We ran r2SCAN+rVV10 with HSE06 band edges on the SrO(100) (Fm-3m)/La2O3(01-11) (P-3m1) heterointerface, lattice match 2 and found that its valence offset (film less substrate) is 0.142 eV and its conduction offset (film less substrate) is -0.357 eV.

We ran r2SCAN meta-GGA on NaLaSiO4 (Pnma) and found that its volume is 13.3 Å³/atom.

We ran r2SCAN meta-GGA on SrCu2GaS4 (I-42m) and found that its plasma frequency is 1.60 eV, its rms Fermi velocity is 2.54 ×10⁵ m/s, its resistivity times mean free path is 50.3 ×10⁻¹⁶ Ω m², its lowest plasma frequency is 0.49 eV, its highest plasma frequency is 1.93 eV and its resistivity times mean free path along best axis is 34.7 ×10⁻¹⁶ Ω m².

When C4H5IN2O (P-1) is calculated with DFT-LDA, the calculated smallest direct gap is 3.504 eV.

We ran r2SCAN+U+rVV10 on MnGaIBr4 (P-1) and found that its mean Bader charge (Mn) is 1.29 e, its mean Bader charge (Ga) is 1.40 e, its mean Bader charge (I) is -0.57 e and its mean Bader charge (Br) is -0.53 e.

We ran r2SCAN and HSE06 on CuZrTiO5 (P212121) and found that its static permittivity is 21.7.

When InSbF6 (R-3) is calculated with r2SCAN+rVV10, the density is 4.75 g/cm³, the energy above competing phases is 255 meV/atom and the cohesive energy is 3.73 eV/atom.

We ran r2SCAN+U on LiMnF4 (I41md) and found that its mean electron mass is 9.70 m_e.

We ran r2SCAN+rVV10 on Cs5AgPoO2 (P4/mmm) and found that its hole mass (in the ab plane) is 1.4 m_e and its hole mass (along c) is 24 m_e.

We ran r2SCAN meta-GGA on Rb3Sr2PaO6 (C2/m) and found that its electrons per atom (filled shells, Rb 4p) is 6.0, its band centre from the valence band top (filled shells, Rb 4p) is -10.11 eV, its electrons per atom (filled shells, Pa 6d) is 1.7, its band centre from the valence band top (filled shells, Pa 6d) is -2.05 eV, its electrons per atom (filled shells, Pa 5f) is 1.5 and its band centre from the valence band top (filled shells, Pa 5f) is -0.96 eV.

When the O-Si pair (O_N–Si_N) in beta-Si3N4 (P63/m) is calculated with r2SCAN meta-GGA, the binding energy (positive if they attract) (O_N(+1) + Si_N(+1) → O_N–Si_N(+2)) is -0.68 eV and the binding energy (positive if they attract) (O_N(+1) + Si_N(-1) → O_N–Si_N(0)) is 0.74 eV.

We ran an estimate of Ce³⁺'s light (PBEsol ΔSCF and a learned potential's force constants) on K3YH6 (P21/c) and found that its estimated Stokes shift of Ce³⁺ is 0.31 eV and its estimated width of each of Ce³⁺'s two emission bands at 300 K is 339 meV.

When CuZn2Ta2O8 (C2/c) is calculated with r2SCAN meta-GGA, the site moments (Cu) is 0.71 μB.

When Ba2SnO4(001) (I4/mmm) contacted by Mo(100) (Im-3m) is calculated with r2SCAN+rVV10 with HSE06 band edges (remark: this method failed a lab check: a barrier's change between two metals on one substrate), the electron barrier is 0.623 eV and the hole barrier is 3.80 eV.

When NbVO4 (P21/c) is calculated with r2SCAN+U, the highest phonon frequency is 811 cm-1, the mean phonon frequency is 375 cm-1, the Debye temperature of the mean phonon frequency is 719 K, the zero point energy is 69.8 meV/atom and the isochoric specific heat at 298 K is 0.543 J/(g K).

When GdVF6 (Fm-3m) is calculated with r2SCAN+U, the electrons per atom (filled shells, Gd 5d) is 0.9, the band centre from the valence band top (filled shells, Gd 5d) is -5.25 eV, the electrons per atom (filled shells, Gd 4f) is 7.1, the band centre from the valence band top (filled shells, Gd 4f) is -3.62 eV, the electrons per atom (filled shells, V 3d) is 2.9 and the band centre from the valence band top (filled shells, V 3d) is -2.34 eV.

We ran r2SCAN meta-GGA on Sr2Ag3Au (Cm) and found that its bulk modulus is 51 GPa.

When YMnTeO6 (C2/c) is calculated with r2SCAN+U and HSE06, the highest polar longitudinal frequency is 781 cm-1.

When Mg4YPt5 (P4/mmm) is calculated with DFT (PBEsol) (remark: without LO-TO splitting), the top optical phonon is 371 cm-1.

When InGeWO6 (P42nm) is calculated with r2SCAN+U and HSE06, the electronic permittivity is 4.81, the ionic permittivity is 17.3, the refractive index is 2.19, the birefringence is 0.152, the reflectance below the gap is 0.140 and the electronic polarisability is 13.3 Å³ per formula unit.

We ran HSE06+SOC on p-type conduction in cubic perovskite SrHfO3 and found that its Seebeck coefficient at 900 K (doping 1e+18 per cm³) is 856 μV/K, its Seebeck coefficient at 900 K (doping 1e+19 per cm³) is 658 μV/K, its Seebeck coefficient at 900 K (doping 1e+20 per cm³) is 460 μV/K and its Seebeck coefficient at 900 K (doping 1e+21 per cm³) is 264 μV/K.

We ran r2SCAN with HSE06 band edges on a substitutional Cl impurity at the O site (Cl_O) in AlVO4 (P-1) (atomic position 2i: 0.48, 0.38, 0.29) (remark: further charges may be stable) and found that its emission width at 300 K (hole capture at charge 0) is 0.70 eV.

We ran HSE06 hybrid DFT on NbNiTeSe (Pmna) and found that its calculated band gap with spin-orbit coupling is 0.00 eV.

We ran DFT (PBEsol) on MgCdSn2P2As2 (P1) and found that its volume is 26.3 Å³/atom.

We ran r2SCAN+rVV10 with HSE06 band edges on a Nb-on-Cu antisite (Nb_Cu) in KCu2NbSe4 (Ama2) (4b site (0.25, 0.39, 0.25)) and found that its unpaired electrons (charge +2) is 0.00, its unpaired electrons (charge +1) is 1, its unpaired electrons (charge 0) is 0.00 and its unpaired electrons (charge -1) is 1.

We ran r2SCAN shifted to the HSE06 gap on Sr2PtO4 (Pbam) and found that its refractive index at 589 nm (along a) is 2.17, its refractive index at 589 nm (along b) is 2.13 and its refractive index at 589 nm (along c) is 2.38.

We ran r2SCAN+rVV10 on Bi2OSe2 (P4/nmm) (300 K) and found that its frequency below which heat is carried (50%) is 54 cm-1 and its frequency below which heat is carried (90%) is 143 cm-1.

We ran r2SCAN meta-GGA on Au 4f in AuAsO4 (C2/c) (reference: gold, in space group 225) and found that its binding energy from the valence band top is 84.68 eV, its binding energy shift is 0.68 eV, its initial state part of the shift is -0.36 eV and its screening part of the shift is 1.04 eV.

In the lab, unstrained Ag3PS4 (Pmn21) shows a band gap of 2.43 eV (powder, diffuse reflectance). We ran Hartree-Fock on Ag3PS4 (Pmn21) ([010] axis strained uniaxially by -3.6%) and found that its calculated band gap is 9.22 eV.

When SnGe2SiSe8 (P-4) is calculated with PET-OMat-S (machine-learned potential), the volume is 30.6 Å³/atom.

When PdNiIn2 (P4/mmm) is calculated with vdW-DF-cx, the density of states within about 0.2 eV of the Fermi level is 0.385 states/eV per atom and the mean Fermi velocity is 8.065 10⁵ m/s.

We ran r2SCAN meta-GGA on RbBeF3 (P212121) and found that its mean phonon frequency (Rb) is 79 cm-1, its mean phonon frequency (Be) is 716 cm-1 and its mean phonon frequency (F) is 291 cm-1.